We ran GGA-PBEsol on InTe (Pm-3m) and found that its energy of formation is -0.1 eV per atom. In the lab, InTe (I4/mcm) shows a formation enthalpy of -71.2 kJ/mol (298.15 K, direct synthesis in a calorimetric bomb).

We ran AM05 on tetragonal PdNiGe (P4/nmm, no. 129) and found that its energy of formation is -0.5 eV per atom.

We ran GGA-PBEsol on antifluorite Na2Te and found that its energy of formation is -0.9 eV per atom. When Na2Te (Fm-3m) is measured, the formation enthalpy is -84 kcal/mol (298 K).

When orthorhombic MgIn (Pmma, no. 51) is calculated with r²SCAN, the energy of formation is -0.1 eV per atom.

When CrTa2O6 (P21/c) is calculated with r2SCAN+U, the energy of formation is -2.9 eV per atom.

We ran HSE on InAl4As3Sb2 (Imm2) (remark: doubtful: it includes the strain energy of another functional's geometry) and found that its energy of formation is -0.4 eV per atom.

When monoclinic In3AsTeSe2 (Cm, no. 8) is calculated with r2SCAN+rVV10, the energy of formation is -0.5 eV per atom.

When tetragonal MnFe4N5 (I-4, no. 82) is calculated with GGA-PBEsol, the energy of formation is -0.3 eV per atom.

We ran HSE on trigonal GaBAs2 (P3m1, no. 156) and found that its energy of formation is 0.0 eV per atom.

We ran revPBE on L12 LaPd3 (Pm-3m) and found that its energy of formation is -0.8 eV per atom.

We ran PET-OMat-S (machine-learned potential) on trigonal ordered SnCd0.25Hg0.75S2 (P-3m1, no. 164) and found that its energy of formation is -0.3 eV per atom.

When FePt2Cu (I4/mmm) is calculated with r²SCAN, the energy of formation is -0.3 eV per atom.

When Al3P2As (I-4m2) is calculated with HSE, the energy of formation is -0.7 eV per atom.

When tetragonal Mg2Y3Li (P4/mmm, no. 123) is calculated with r²SCAN, the energy of formation is 0.0 eV per atom.

When monoclinic ordered PdGa0.5Al0.5 (P21, no. 4) is calculated with r²SCAN, the energy of formation is -0.8 eV per atom.

We ran r²SCAN on tetragonal YMgPd6 (P4/mmm, no. 123) and found that its energy of formation is -0.7 eV per atom.